r2SCAN predicts that WTaCSi (P3m1) has a lowest zone-centre optic mode frequency (negative when imaginary) of 134.0 1/cm.

r²SCAN with independent particles and HSE06's gap predicts that SrLiB3S6 (Cc) has a high-frequency dielectric constant ε∞ in the independent-particle approximation of 4.31, an Abbe number of 17.7, a variation of the optical absorption onset with polarisation of 0.05 eV and an α(589 nm) of 0.00 per μm.

PBEsol predicts that CaLaSi2H2 (Amm2) has a phonon-limited resistivity along the most conductive direction at room temperature of 18.58 micro-ohm cm, a maximum-to-minimum directional resistivity ratio of 3.66, a resistivity due to phonon scattering at 77 K, calculated with Ziman's formula of 3.98 micro-ohm cm, a phonon-limited TCR at room temperature of 0.419 % per K, an electron mean free time in the Drude model at room temperature of 12.4 fs and a plasma frequency (PBEsol) of 3.41 eV.

r2SCAN gives NaSr2IO6 (P21/c) a ΔEf of -1.99 eV per atom.

PBE predicts that Mg5B (P6/mmm) has a net magnetization of 0.00 Bohr magnetons per atom.

When SrCl2 (Fm-3m) is measured, the band gap is 7.5 eV (Cl K and L2). HSE06 gives fluorite-type strontium chloride (Fm-3m) a calculated widest band gap in the vicinity of the Fermi level of 6.593 eV and a calculated highest occupied to lowest unoccupied eigenvalue gap of 6.593 eV.

r2SCAN gives Cu2Li3O4 (C2/m) a ρ_calc of 4.05 g/cc, an energy above the convex hull of competing phases of 4 meV/atom and a cohesive energy of the solid of 4.08 eV per atom.

r2SCAN gives MoAsTe2 (P-3m1) a vertical energy spacing from the valence band edge to the next band below of 0.34 eV, a minimum interband spacing to the next-higher band over near-edge electron states of 0.00 eV, a closest approach in energy of the top valence band to the next lower band around the VBM of 0.31 eV and a mean intralayer effective mass of holes with the r²SCAN functional of 1.45 m₀.

GFN1-xTB (tight binding) gives Ge5Si9 (C2) ((001)-plane biaxial strain: +1.6%, cell clamped out of plane) an effective mass of electrons of 0.36 m₀.

r2SCAN gives Pd2CaSi2 (I4/mmm) a volume per atom of 17.4 A^3/atom.

MACE-MPA-0+D3(BJ) (machine-learned potential) predicts that a 2D sheet of ordered Cd0.5Zn0.5Cl2 (C2/m) (2-layer-thick film) has a cleavage energy of 0.23 J/m².

HSE06 gives HfNa2Se3 (C2/m) a calculated bandgap energy of 2.44 eV.

PBEsol gives InCuAu2 (P3m1) an in-plane ρλ product of 12.29 10⁻¹⁶ Ω m², a ρλ product along [001] of 12.67 10⁻¹⁶ Ω m², a Poisson's ratio (Voigt–Reuss–Hill average) of 0.421, a vL (polycrystal) of 3.271 km s⁻¹, a polycrystalline shear wave velocity of 1.209 km s⁻¹ and a Debye temperature from elastic constants of 158.9 K.

PBE predicts that BeFe2VB4 (Pmmm) has a largest atomic magnetic moment of 1.02 μB, a μ0M of 0.37 T, an absolute DOS spin polarization at EF of 7 % and an E(lowest non-FM order) − E(FM) of 0.0 meV per magnetic atom.

LDA predicts that PdLi2Sb (F-43m) has an elastic constant C44 of 62.57 GPa and a Poisson's ratio (Voigt–Reuss–Hill average) of 0.322.

In experiments on Mg (P63/mmc), the volume is 23.24 Å³/atom (diffraction). SevenNet-l3i5 (machine-learned potential) gives hcp magnesium a volume per atom of 22.9 A^3/atom.